We ran HSE06 on BiB4N4 (P2_1/c) and found that its calculated band gap is 0.09 eV.
We ran r²SCAN+rVV10 on Pt2SnS6 (C2/m) (at 600 K) and found that its median vg of heat-carrying phonons along the direction of lowest κ is 1.1 km s⁻¹ and its τ_median of heat carriers along the axis of smallest κ is 39 ps.
We ran MACE-MPA-0 (machine-learned potential) on Mg4Mo3WN8 (Imm2) (-1% biaxial strain in the (001) plane) and found that its elastic strain energy is 2.558 meV/atom and its average of the two in-plane principal stresses (tension taken as positive) is -4.103 GPa.
We ran r2SCAN on La2ScPd3Ga4 (P-4m2) and found that its shear modulus μ is 24.0 GPa, its Young's modulus of elasticity is 66.4 GPa, its Poisson's coefficient ν is 0.38, its theoretical density is 7.43 g/cm^3, its bulk modulus −V(∂P/∂V) is 94.1 GPa and its universal anisotropy factor AU is 0.99.
When Sr3Al3TaSi2O14 (P321) is calculated with r2SCAN (remark: signs depend on the cell's orientation), the d11 (SHG) is -0.78 pm/V.
When Sn2CdGeSeSTe2 (Pm) (1 + 1 superlattice) is calculated with r2SCAN, the DOS near EF (about ±0.4 eV) is 0.156 states/eV per atom.
We ran r2SCAN on the Ca_Hf-S_O associate in baddeleyite-type HfO2 (remark: Ca_Hf–S_O(+4) may not be converged) and found that its metastable ε(5+/4+) − Ev is -0.57 eV and its metastable ε(4+/3+) − Ev is 0.88 eV.
When MoNiPt14 (P4/mmm) is calculated with r2SCAN, the magnetic moment is 0.00 μ_B/atom.
When melilite-type Pr2Be2GeO7 is calculated with r2SCAN (remark: 4f levels left out), the fixed-lattice el-ph contribution to dE_g/dT at 300 K is -0.80 meV/K, the constant-volume zero-point band-gap renormalisation is -577 meV and the electron-phonon renormalization of the band gap at 300 K (fixed lattice) is -700 meV.
We ran r²SCAN+rVV10 on Ba2C2At (C2/c) and found that its N(EF) with SOC is 0.54 per eV per atom.
We ran MACE-MPA-0 (machine-learned potential) on a neutral V_O center (next to 2 Nb and 1 Zr) in ZrNbNO3 (P2_1) (24-atom cell, from the pure elements) and found that its defect formation enthalpy ΔHf is 5.00 eV.
When Ga2Se5 (I4/m) is calculated with r²SCAN+rVV10, the effective mass of electrons in the (001) plane is 0.30 m0 and the me*[001] is 0.50 m0.
We ran r²SCAN+U on ZnCo2SbO6 (P1) (at 600 K) and found that its median mean free path (MFP) of heat-conducting phonons is 15 nm, its v_median of heat-carrying phonons is 3.3 km s⁻¹ and its median phonon lifetime (heat-carrying modes) is 4.1 ps.
When PrAlSi2 (P-3m1) is calculated with r2SCAN, the mean atoms-in-molecules (AIM) charge on Pr is 1.43 e, the mean atoms-in-molecules (AIM) charge on Al is 1.84 e and the mean atoms-in-molecules (AIM) charge on Si is -1.64 e.
We ran an estimate of Ce³⁺'s light (r²SCAN+U ΔSCF and a learned potential's force constants, scaled to measurement) on NaSrCaSi4O10F (P-1) and found that its estimated photon energy of 5d → 4f emission from trivalent cerium is 3.27 eV.
We ran LDA on Mo3Pb (Pm-3n) and found that its mean atomic volume is 16.5 Å3/atom.